Simulation summary

Compound, Symmetry, System, Method, Remark, Theoretical Eg [eV], experiment
CeF₆Sr, No. 225, -, DFT (r2SCAN), -, 3.60, -
Cd₂Mg₃Se₆Zn, No. 156, on the lattice of Mg3Cd2ZnS6, hybrid DFT (HSE06), -, 2.45, -
Ga₂Te₅, No. 87, -, DD-PBE0+SOC, -, 1.33, "Ga2Te5 (I4/m): smallest direct gap = 1.36 eV (film, optical absorption corrected for scattering)"
ErNa₂S₄Y, No. 10, -, DFT (r2SCAN), 4f levels left out, 2.70, -